compound, symmetry, experimental value, method, volume [Å³/atom]
BeCu8, "I4/mmm, #139", -, r²SCAN, 11.0
CoNb, "R-3m, #166", -, HSE, 15.3
dicalcium nitride, "R-3m, #166", "volume = 24.02 Å³/atom (298 K, diffraction)", PBE0, 24.1
SnNiF4, "P-1, #2", -, HSE, 14.0